Computed values

Task: estimate the r2SCAN result for Hf8C5N3 [R-3m].
Answer: bare intraband plasma frequency ħω_p 6.05 eV, minimum Drude plasma frequency over polarization directions 5.97 eV, lowest plasmon frequency 22.14 eV, solar absorptance at zero transmittance 46 %, daylight transmission at 10 nm thickness 63 % and energy width ΔE of the hyperbolic window 0.00 eV

Q: What does r2SCAN give for RuMgSc4 [P4/mmm]?
A: The Vzz at the Mg nucleus is -0.78 ×10²¹ V/m², the asymmetry parameter of the electric field gradient at Mg is 0.00, the modulus of the magnesium nuclear quadrupole coupling e²Qq/h is 3.77 MHz, the maximum magnesium nuclear quadrupole resonance (NQR) frequency is 1.13 MHz, the Vzz at the Ru nucleus is 2.30 ×10²¹ V/m² and the asymmetry parameter of the electric field gradient at Ru is 0.00.

Task: estimate the r2SCAN+rVV10 result for TiNb3S6 [Pmma].
Answer: shear modulus 70 GPa and modulus of elasticity in tension 171 GPa

Task: estimate the r2SCAN+rVV10 result for Rb2Pu2TiS6 [C2/m].
Answer: magnetic moment on the plutonium atom 4.64 μ_B and magnetic moment on the titanium atom 0.22 μ_B

Task: estimate the r2SCAN result for InRh2Ti2 [P4/mbm].
Answer: (ρλ)_max (worst transport axis) 13.8 ×10⁻¹⁶ Ω m²

Task: estimate the HSE12 result for rhombohedral Sb [R-3m] (-0.5% biaxial strain in the (11-20) plane).
Answer: lowest optical phonon frequency at Γ (imaginary shown as negative) 134.3 cm-1

Task: estimate the r2SCAN+U result for U3CeO8 [Cmmm].
Answer: 5f orbital population per U atom (occupied states) 2.6, normalized first moment of the occupied U 5f projected density of states about EF -2.02 eV, 2p orbital population per O atom (occupied states) 4.7 and normalized first moment of the occupied O 2p projected density of states about EF -4.56 eV

Q: What does r2SCAN+U give for MgFe2P2O8 [P1]?
A: The ⟨V_Bader⟩(Mg) is 5.2 Å3, the ⟨V_Bader⟩(Fe) is 10.7 Å3, the ⟨V_Bader⟩(P) is 2.7 Å3 and the ⟨V_Bader⟩(O) is 14.6 Å3.

Task: estimate the r2SCAN+rVV10 with HSE06 band edges result for S vacancy in 1T-ZrS2 [P-3m1] (in the growth that favours it most) (remark: further charges may be stable).
Answer: defect formation energy at mid-gap 1.00 eV

Task: estimate the r2SCAN with hybrid band edges result for the a-B0.6Nb0.4O1.9/4H-SiC heterojunction (remark: a learned potential made the glass).
Answer: valence-band offset (4H-SiC minus B0.6Nb0.4O1.9) 2.639 eV

Q: What does r2SCAN+U+rVV10 give for Ni2NaRbCl8 [R-3]?
A: The distance to the convex hull is 177 meV per atom and the density ρ is 2.73 g cm⁻³.

Q: What does r2SCAN with HSE06 band edges give for V_{Ca} in Zr3Ca2O8 [C2/m] (remark: further charges may be stable)?
A: The full width at half maximum of the emission band at 300 K for electron capture at charge -1 is 0.76 eV.

Task: estimate the r2SCAN result for In2AuCuS4 [Fmm2].
Answer: nearest-neighbour bond length d(Cu–S) 2.26 Å, nearest-neighbour bond length d(Au–S) 2.32 Å and nearest-neighbour bond length d(In–S) 2.49 Å

Task: estimate the r2SCAN result for delafossite CuScO2 [R-3m] (+3% biaxial strain in the (0001) plane).
Answer: average electron effective mass 0.73 m0

Task: estimate the HSE06 result for holes in SnMgTm [I4/mmm].
Answer: thermopower at 900 K for a doping level of 1e+18 cm⁻³ -1 μV/K, thermopower at 900 K for a doping level of 1e+19 cm⁻³ -1 μV/K, thermopower at 900 K for a doping level of 1e+20 cm⁻³ -1 μV/K and thermopower at 900 K for a doping level of 1e+21 cm⁻³ 1 μV/K

Task: estimate the r2SCAN+rVV10 result for Ba3P2S8 [R-3m].
Answer: nearest-neighbour bond length d(P–S) 2.02 Å and nearest-neighbour bond length d(Ba–S) 3.09 Å

Q: What does HSE06 give for SrInPuO6 [P-31c]?
A: The computed bandgap energy is 3.0 eV.

Task: estimate the r2SCAN result for Ca2Pd3Au3 [Pmmm].
Answer: ⟨V_Bader⟩(Ca) 11.4 Å3, ⟨V_Bader⟩(Pd) 18.8 Å3 and ⟨V_Bader⟩(Au) 21.4 Å3

Q: What does r2SCAN give for Mg2Ba [P63/mmc]?
A: The SC gap is 0.032 meV, the London penetration depth λL is 78 nm, the superconducting coherence length is 1900 nm, the phonon-enhanced Sommerfeld coefficient is 7.2 mJ/(K² mol of formula units), the spin-summed density of states at the Fermi energy is 0.72 per eV per atom and the plasma frequency ωp is 3.0 eV.

Q: What does PBE0 give for Cu3N [Pm-3m] (remark: without LO-TO splitting)?
A: The highest optical phonon frequency at Γ is 661 cm-1.
As measured, Cu3N (cubic anti-ReO3, Pm-3m) has a highest zone-centre phonon of 629.1 cm⁻¹ (film, FTIR reflectivity and transmissivity).

Q: What does r2SCAN give for SrPtSn3 [I4mm]?
A: The C_abs/V of a small sphere in water (400–700 nm) is 14 μm²/μm³ and the C_abs/V of a small sphere in water (700–1350 nm) is 5.3 μm²/μm³.

Q: What does r2SCAN give for Be3ZnTe4 [P-43m] (remark: signs depend on the cell's orientation)?
A: The piezoelectric stress coefficient e14 is -0.19 C/m2.

Task: estimate the r2SCAN result for K3PuO4(OH)2·2H2O [P21/c].
Answer: distance to the convex hull 18 meV per atom, cohesive energy per atom 4.04 eV per atom, density ρ 3.79 g cm⁻³ and ΔEf with SOC -1.711 eV per atom

Task: estimate the PBEsol result for Zn3MgSe3Te [Amm2].
Answer: directional harmonic mean hole mass ⟨1/mh*⟩⁻¹ 0.260 m0

Q: What does r2SCAN give for InAu6Ag5 [Immm]?
A: The colour parameter L* is 90, the redness (a*) is 2, the b* is 17 and the CIELAB chroma is 18.

Q: What does r2SCAN+rVV10 with HSE06 band edges give for a vertical CdBr2/SnS heterostructure of monolayers (remark: this method failed a lab check: barrier for holes)?
A: The valence-band offset (SnS minus CdBr2) is 2.85 eV.

Q: What does r2SCAN with HSE06 band edges give for Ti2AlC on InGaAs2(110) (remark: this method failed a lab check: a barrier's change between two contacts on one III–V crystal; this method failed a lab check: a barrier's change between two nitrides or other such compounds on Si or Ge)?
A: The φBn is -0.13 eV and the φBp is 0.65 eV.

Q: What does r2SCAN give for D019 PtCo3?
A: The optical reflectivity R at 450 nm is 69 %, the optical reflectivity R at 550 nm is 71 %, the optical reflectivity R at 633 nm is 70 % and the optical reflectivity R at 650 nm is 70 %.

Task: estimate the r2SCAN result for neutral Vac_{Hf} in a sheet of VHfS2Se2 (36-atom cell, from the pure elements) (remark: doubtful: it includes the strain energy of another functional's geometry).
Answer: defect formation enthalpy ΔHf 6.6 eV

Task: estimate the r2SCAN result for Ba3B4H12O3 [Cmc21].
Answer: mh* (∥ c) 3.6 m0, effective mass of holes in the a direction 3.7 m0 and mh* along b 4.2 m0

Q: What does HSE06 give for InTe [Pm-3m] (remark: doubtful: it includes the strain energy of another functional's geometry)?
A: The enthalpy of formation is -0.1 eV per atom.
Measurements on InTe (I4/mcm) find a formation enthalpy of -17.2 kcal/mol, or -0.373 eV/atom (298 K).

Q: What does r2SCAN+rVV10 give for Na3Sr2EuBiSb2 [Amm2]?
A: The enthalpy of formation is -1.0 eV per atom.